Calculated properties

## 3R-WS₂ (R3m, #160), -2.4% [11̄00] uniaxial strain
rVV10 results
remark: without LO-TO splitting
top optical phonon: 417 cm-1
expt.: unstrained WS2 (P63/mmc): highest zone-centre phonon = 438.3 cm⁻¹ (powder, 300 K, infrared reflectance)

## Hf₃NiPd₃As₄ (hafnium nickel palladium arsenide) (Pm, #6)
r2SCAN results
elastic constant (C44): 58.1 GPa
elastic constant (C55): 42.6 GPa
elastic constant (C66): 70.1 GPa
elastic constant (C15): 1.4 GPa
elastic constant (C25): 4.2 GPa
elastic constant (C35): 3.8 GPa